DFT results

According to DFT (r2SCAN), Cs$_{2}$HgO$_{2}$ in I4/mmm has an atomic volume of 28.4 Å³ per atom. Experiment gives it a volume of 27.46 Å³/atom (diffraction). According to r2SCAN with HSE06 band edges, H$_\text{i}$ in LiSi$_{2}$N$_{3}$ in Cmc2$_{1}$ (in the growth that favours it most) has a formation energy at the VBM for charge state +1 of -1.36 eV and a formation energy at the VBM for charge state -1 of 6.34 eV. According to r2SCAN+rVV10, C$_{18}$H$_{18}$N$_{2}$O$_{2}$ in P$\bar{1}$ has a formation energy of -0.14 eV atom⁻¹. At the DFT (r2SCAN) level, Hf$_{2}$MnPt$_{9}$ in P4/mmm shows a ⟨q$_{Bader}$⟩(Hf) of 2.00 e, a ⟨q$_{Bader}$⟩(Mn) of 1.11 e and a ⟨q$_{Bader}$⟩(Pt) of -0.57 e. At the r2SCAN+rVV10 level, Hf$_{17}$Ti$_{16.3}$O$_{66.7}$ glass (remark: a learned potential made the glass) shows a mass density of 6.911 g/cm3, a Young's modulus of 122.311 GPa, an average number of nearest neighbors per cation of 6.080, a mean bond length ⟨d⟩ of 2.031 angstrom and a formation energy of -3.513 eV atom⁻¹. According to DFT (r2SCAN), ScZr$_{3}$ in P6$_{3}$/mmc has a number of electrons in occupied 3d states per Sc atom of 1.8, a barycentre of the filled part of the Sc 3d band referenced to the Fermi energy of -1.21 eV, a number of electrons in occupied 4d states per Zr atom of 3.1 and a barycentre of the filled part of the Zr 4d band referenced to the Fermi energy of -1.27 eV. According to DFT (r2SCAN), Ti3TaMn in C2/m has a minimum titanium–manganese bond distance d$_{min}$ of 2.50 angstrom, a minimum tantalum–manganese bond distance d$_{min}$ of 2.61 angstrom and a Ti–Ti nearest-neighbor distance of 2.80 angstrom. At the HSE06 with spin–orbit coupling level, electrons in InGa2F9 in P321 shows an absolute Seebeck coefficient S(T = 600 K) at doping level N = 1e+18 cm⁻³ of -498 uV/K, an absolute Seebeck coefficient S(T = 600 K) at doping level N = 1e+19 cm⁻³ of -303 uV/K and an absolute Seebeck coefficient S(T = 600 K) at doping level N = 1e+20 cm⁻³ of -127 uV/K. According to DFT (r2SCAN), CdAl2Te4 in P-42m (remark: doubtful) has a hole effective mass (harmonic mean over directions) of 0.636 m_e. According to r2SCAN+rVV10, NaSmSe2 in R-3m (at 300 K) has a phonon frequency below which 50% of the heat is carried for a grain size of 100 nm of 70 cm-1 and a phonon frequency below which 90% of the heat is carried for a grain size of 100 nm of 141 cm-1. At the PET-OMat-S (machine-learned potential) level, YBaCuFeO5 in P4mm (+1% uniaxial strain along [001]) (remark: not the ground state) shows a min. optical phonon freq. at Γ (imag. as negative) of 83.82 cm-1. At the hybrid DFT (HSE06) level, Lu3NbO7 in Pnma shows a calculated min. direct gap of 4.544 eV, a shear modulus (VRH average) of 83.01 GPa, an isotropic Young's modulus in the Voigt–Reuss–Hill (VRH) scheme of 209.1 GPa, a ν$_{VRH}$ of 0.259, a speed of sound (longitudinal, polycrystalline) of 5.438 km/s and a polycrystalline shear wave velocity of 3.100 km/s. In experiments on Lu3NbO7 (alloy, Fm-3m), the band gap is 3.8 eV (absorption edge in optical transmission). At the DFT (LDA) level, Sr2Mn2OS2F2 in I4/mmm (remark: doubtful: it includes the strain energy of another functional's geometry) shows a formation energy of -2.27 eV atom⁻¹. At the r2SCAN+U level, NaCeMgBr$_{6}$ in P$\bar{3}$1c shows a convex hull distance ΔE$_{hull}$ of 30 meV/atom and a ρ of 3.83 g/cm3. At the r2SCAN+U level, Mn2Pd3O8 in C2/m (at 300 K) shows a lattice thermal conductivity of 17 W m⁻¹ K⁻¹, a k$_{L}$ (no isotope scattering) of 17 W m⁻¹ K⁻¹, a lattice thermal conductivity at a grain size of 100 nm of 8.7 W m⁻¹ K⁻¹, a phonon thermal diffusivity of 6.3 mm²/s, a volumetric heat capacity at constant volume of 2.67 MJ/(m³ K) and an anharmonic phonon line width in % of frequency (heat-capacity-weighted average) of 1.1. According to r2SCAN+U, Ni2MnGeO6 in R3 has a P$_{sp}$ of 89.0 μC/cm2, an upper bound on the polarization switching barrier of 194 meV/atom, a polar double-well depth (upper bound) of 79.7 meV/atom, an ideal polarisation reversal field (upper limit) of 112 MV/cm and a nonpolar reference energy per atom above the polar state of 79.7 meV/atom. At the DFT (r2SCAN) level, ScV5 in Cmmm (on the lattice of ScMo5) shows a min. optical phonon freq. at Γ (imag. as negative) of 47.00 cm-1. According to DFT-PBEsol, C49 zirconium disilicide (+2.25% uniaxial strain along [100]) has an atomic volume of 16.5 Å³ per atom. When unstrained ZrSi2 (Cmcm) is measured, the volume is 16.71 Å³/atom (diffraction). According to DFT (r2SCAN), Ti4Au2C2N in P-3m1 has a modulus of rigidity of 89 GPa and a Young's modulus of 232 GPa. According to HSEsol, Zn$_{2}$MoO$_{4}$(TeO$_{3}$) in P2$_{1}$ has a calculated energy band gap of 4.82 eV. At the hybrid DFT (HSE06) level, Mg$_{2}$Co$_{10}$As$_{3}$P in C2 (remark: doubtful: it relaxed to a cell whose proportions differ from the given one's by over 8%) shows a calculated energy band gap of 0.00 eV. According to r2SCAN with spin–orbit coupling, Ni$_{6}$RhPt$_{5}$ in Immm has a magnetocrystalline anisotropy K of 5.04 MJ/m³, a MAE of 0.70 meV per magnetic atom, a magnetocrystalline anisotropy field μ₀H_A of 20 T, a magnetic hardness parameter of 4.04, a theoretical (BH)_max of 77 kJ/m³ and a net spin magnetization of 0.62 T. According to DFT (r2SCAN), Hf$_{3}$ZrSb$_{2}$P$_{2}$ in P3m1 has a number of electrons in occupied 5d states per Hf atom of 3.2, a barycentre of the filled part of the Hf 5d band referenced to the Fermi energy of -3.10 eV, a number of electrons in occupied 4d states per Zr atom of 3.2, a barycentre of the filled part of the Zr 4d band referenced to the Fermi energy of -2.79 eV, a number of electrons in occupied 5s states per Sb atom of 1.5 and a barycentre of the filled part of the Sb 5s band referenced to the Fermi energy of -9.90 eV. According to r2SCAN+rVV10 with HSE06 band edges, Cu$_{2}$HgSiS$_{4}$ (110) [Pmn2$_{1}$] with an AlGaN$_{2}$ (010) [Pmc2$_{1}$] [wurtzite (10-10)] overlayer has a hole barrier from AlGaN$_{2}$ into Cu$_{2}$HgSiS$_{4}$ of -1.54 eV and an electron barrier from Cu$_{2}$HgSiS$_{4}$ into AlGaN$_{2}$ of 1.21 eV. According to DFT (r2SCAN), Rb$_{2}$Y$_{2}$SnO$_{6}$ in C2/m has a hole effective mass along the b axis of 2.1 m_e, a hole effective mass at 19° from [10$\bar{1}$] of 2.8 m_e and a hole effective mass at 9° from [101] of 11 m_e. At the r2SCAN+U level, Cu$_{3}$Co$_{3}$Te$_{2}$O$_{16}$ in P1 shows a CB effective mass m$_{e}$* at 22° from the a* direction of 9.5 m_e, a m$_{e}$* at 14° from [1$\bar{1}$$\bar{1}$] of 11 m_e and a m$_{e}$* at 18° from [01$\bar{1}$] of 30 m_e. According to r2SCAN with HSE06 band edges, the Gd$_{3}$Si$_{5}$/zinc oxide (0001) contact (remark: this method failed its lab check; 4f levels left out) has a Schottky barrier to the conduction band of -0.75 eV and a Schottky barrier to the valence band of 3.25 eV. At the DFT (r2SCAN) level, Zr$_{2}$FeGa$_{8}$ in P4/mmm shows a ⟨V$_{Bader}$⟩(Zr) of 14.8 Å³, a ⟨V$_{Bader}$⟩(Fe) of 13.1 Å³ and a ⟨V$_{Bader}$⟩(Ga) of 17.3 Å³. According to DFT (r2SCAN), Ti12Sn3Sb in Pmmm has a calculated energy band gap of 0.00 eV. At the r2SCAN with HSE06 band edges level, Cl$_\text{O}$ in MgHf$_{2}$O$_{5}$ in Cmcm (site 4c at 0 0.77 0.25, in the growth that favours it most) (remark: further charges may be stable) shows a formation energy at the VBM for charge state +1 of -3.34 eV, a formation energy at the VBM for charge state 0 of 1.93 eV and a formation energy at the VBM for charge state -1 of 7.76 eV. At the DFT (r2SCAN) level, CaIr$_{6}$Ge$_{3}$Si in P$\bar{6}$m2 shows a bulk elastic modulus of 228 GPa. According to r2SCAN+rVV10 with HSE06 band edges, Cd vacancy in AgCd2AlTe4 in I-42m (remark: further charges may be stable) has a (0/−) acceptor level above the valence band of 0.21 eV, a (0/−) acceptor level below the conduction band of 1.61 eV, a (−/2−) double acceptor level above the valence band of 0.40 eV and a (−/2−) double acceptor level below the conduction band of 1.42 eV.